DFT results

r2SCAN run on Ba3In8Ga3 (space group C2/m) finished: average QTAIM atomic volume of Ba = 28.1 Å3, average QTAIM atomic volume of In = 29.1 Å3, average QTAIM atomic volume of Ga = 26.2 Å3
r2SCAN run on scandium aluminate (ScAlO3) (space group P6_3cm, hexagonal) finished: G = 112 GPa, elastic modulus = 284 GPa [experimental value: ScAlO3 (perovskite, Pnma): shear modulus 140 GPa (isotropic aggregate value)]
PBEsol run on Pd7Ag6 (space group R-3m, rhombohedral), (10-11) surface plane, 4.4 Å slab finished: electron work function = 4.75 eV
EAM (force field) run on Ti2W5 (space group Fmmm) finished: VRH shear modulus G = 106.8 GPa, Hill-averaged Young's modulus = 276.2 GPa, Poisson's ratio νH in the Hill approximation = 0.293, vL (polycrystal) = 4.979 km/s, transverse wave speed cT in a polycrystalline solid = 2.693 km/s, Debye temperature from elastic wave velocities = 352.6 K
r2SCAN run on gadolinium stannate (Gd2Sn2O7) (space group Fd-3m, cubic), temperature: 300 K finished: cubic anharmonic force as a percentage of the harmonic force at classical thermal displacements = 14, % of heat-carrying phonon scattering from 4ph processes = 11, percentage contribution of tunneling to thermal conductivity = 11
r2SCAN run on Cu5ScS4 (space group Immm) finished: bulk modulus under hydrostatic loading = 96.8 GPa
r2SCAN run on Mo9NiSi6 (space group I-42m, tetragonal) finished: width of the hyperbolic frequency range = 0.00 eV, average interband ε₂ between 800 and 2500 nm = 61
r2SCAN run on Rh5Zn2Al (space group I4/mmm, tetragonal) finished: ρλ figure of merit along the worst transport axis = 12.9 ×10⁻¹⁶ Ω m²
r2SCAN run on BaSrGaSi (space group Amm2, orthorhombic) finished: 400–700 nm absorption cross section per volume of a sphere in water in the small-particle limit = 15 μm²/μm³, 700–1350 nm absorption cross section per volume of a sphere in water in the small-particle limit = 5.2 μm²/μm³
r2SCAN+rVV10 run on C8H12N6NiO6 (space group P21/c) finished: bulk elastic modulus = 23 GPa
r2SCAN+rVV10 run on FrSnSe3 (space group P-1) finished: distance between nearest selenium atoms = 2.40 angstrom, nearest-neighbour Sn–Se distance = 2.54 angstrom, nearest-neighbour Fr–Se distance = 3.68 angstrom
OFR2 run on Y3ZnGa3Ge2 (space group P-62m) finished: calculated Eg = 0.00 eV
r2SCAN run on Ni2Ge/Ga2AsSb(001) finished: areal energy density of the interface = 0.75 J m-2
r2SCAN run on Ni5Ga2Al (space group Cmmm, orthorhombic) finished: ΔHf = -0.42 eV/atom
r2SCAN run on CaAlO(BO3) (space group C2/c, monoclinic) finished: bulk elastic modulus = 94 GPa
r2SCAN run on ZrTaC2 (space group P4/mmm, tetragonal) finished: imaginary part of the interband dielectric function at 3 eV = 9.8, imaginary part of the interband dielectric function at 5 eV = 13
r2SCAN run on CrPdPt6 (space group P4/mmm, tetragonal) finished: Pd quadrupolar coupling magnitude = 39.7 MHz, highest-frequency Pd NQR line = 11.9 MHz
r2SCAN+rVV10 run on SiO2(001) [I-42d]/Cu3NbSe4(100) interface finished: W_sep = 0.43 J m-2, minimum distance across the interface d_min = 1.90 angstrom, interface dipole Δ = 1.41 eV
r2SCAN run on CaRh3GaSn (space group P-6m2) finished: imaginary part of the interband dielectric function at 0.5 eV = 30, imaginary part of the interband dielectric function at 0.75 eV = 46, imaginary part of the interband dielectric function at 1 eV = 31, imaginary part of the interband dielectric function at 1.25 eV = 23, imaginary part of the interband dielectric function at 1.5 eV = 21, imaginary part of the interband dielectric function at 2 eV = 17
r2SCAN shifted to the HSE06 gap + SOC run on AsTeAt (space group P3m1) finished: refractive index n (λ → ∞) = 4.96, high-frequency dielectric constant = 24.6, real part of the complex refractive index at 589 nm = 4.66, long-wavelength refractive-index anisotropy = 1.093, birefringence (λ = 589 nm) = 0.331, direct absorption edge (α = 1 μm⁻¹) = 0.79 eV
r2SCAN run on LaBiO4 (space group C2/c, monoclinic) finished: calculated Eg = 1.45 eV
r2SCAN run on LiCa2NiN2 (space group Pmmm, orthorhombic) finished: average volume per atom = 15.1 Å3/atom
r2SCAN with HSE06 band edges run on magnesium orthosilicate (Mg2SiO4) (space group Cmc2_1, orthorhombic), oxygen-site nitrogen (N_O), site at 0 0.01 0.25, multiplicity 4, Wyckoff letter a (remark: further charges may be stable) finished: unpaired-spin count for q = 0 = 1, unpaired-spin count for q = -1 = 0.00
a hybrid's calculation of manganese's light (HSE06 ΔSCF on r2SCAN+U's structure, scaled to measurement) run on thallium calcium bromide (TlCaBr3) (space group Pnma, orthorhombic) finished: emission energy Eem of Mn²⁺ = 2.167 eV
PBEsol, from the optical spectrum run on K2AgAu2 (space group Immm, orthorhombic), wavelength: 633, thickness: 10 finished: intraband plasma frequency = 4.53 eV
LDA run on Ta4N5 (space group I4/m, tetragonal) finished: density of states within about 0.2 eV of the Fermi energy = 0.178 states/eV per atom
HSE06 run on In5Cl3I2 (space group C2/m, monoclinic), (010) surface plane, 7.2 Å slab (remark: doubtful: the cell's symmetry or starting geometry may have kept it from a lower structure) finished: E_surf = 0.10 J m-2
PBEsol run on Ba3La6CoRu2 (space group P-31m, trigonal) finished: bulk elastic modulus = 22 GPa
PBEsol run on ScBN2 (space group C2/m, monoclinic), (001) surface plane, 9.8 Å slab finished: electron work function = 4.74 eV
r2SCAN run on Pb7Bi4Se13 (space group C2/m, monoclinic) finished: average volume per atom = 29.8 Å3/atom [experimental value: volume 28.80 Å³/atom (300 K, diffraction)]
r2SCAN run on MgZn10In (space group Pmmm, orthorhombic) finished: Fermi-level DOS projected onto Zn 3d orbitals (per eV per Zn atom) = 0.008, Fermi-level DOS projected onto In 5s orbitals (per eV per In atom) = 0.15, Fermi-level DOS projected onto In 5p orbitals (per eV per In atom) = 0.31
HSE06 run on CoPS (space group Pca21), (100) surface, 10.7 Å film finished: surface IP = 5.62 eV